Computed values

1. crystalline Zr$_{3}$WN$_{4}$/a-HfO$_{2}$ gate stack, interfacial oxygen 7 nm⁻²: r²SCAN (remark: a learned potential made the glass; this method failed its lab check) Φ$_{m}$,eff 4.468 eV
2. orthorhombic TlNa$_{2}$Bi (space group Pmmn): SG4 bulk modulus K 24 GPa
3. hexagonal Zr$_{6}$NiPb$_{2}$ (space group P$\bar{6}$2m): r²SCAN real relative permittivity (n² − k²) at 633 nm 2.6, ε″(633 nm) 17
4. Ti2TaRh3 (space group P2/m): r²SCAN number of electrons in occupied 3d states per Ti atom 2.7, Ti 3d-band center vs. E$_{F}$ (occupied states) -2.49 eV, number of electrons in occupied 5d states per Ta atom 3.9, Ta 5d-band center vs. E$_{F}$ (occupied states) -2.73 eV, number of electrons in occupied 4d states per Rh atom 8.3, Rh 4d-band center vs. E$_{F}$ (occupied states) -3.35 eV
5. Ge3As2Se6 (space group R-3m): r2SCAN+SOC (remark: The undoped crystal's own electrons and holes change the coefficient by 10 μV/K or more up to 10¹⁹ per cm³ at 600 K and up to 10²⁰ at 900 K, and the second set's often at heavier doping and lower temperature too. Those values hang on the gap, and on giving electrons and holes the same relaxation time. r2SCAN usually makes a gap too narrow. HSE06 gives these bands a gap of 0.54 eV) intrinsic thermopower at 300 K with a scattering rate proportional to the density of states 137 uV/K, intrinsic thermopower at 600 K with a scattering rate proportional to the density of states 79 uV/K, intrinsic thermopower at 900 K with a scattering rate proportional to the density of states 15 uV/K
6. orthorhombic Zr$_{2}$NbRh$_{5}$ (space group Pbam): r²SCAN heat of formation -0.8 eV/atom
7. CrSnVO6 (space group P42nm), at 300 K: r2SCAN+U median phonon mean free path for heat conduction 29 nm, median group velocity of heat-carrying phonons 3.9 km s⁻¹, median lifetime of the phonons responsible for heat conduction 6.7 ps
8. kesterite Cu$_{2}$ZnGeSe$_{4}$: HSEsol unit-cell edge length a 5.566 angstrom, unit-cell parameter c 11.008 angstrom; vs experimental value: a = 5.609, c = 11.043 Å (295 K, neutron powder Rietveld refinement)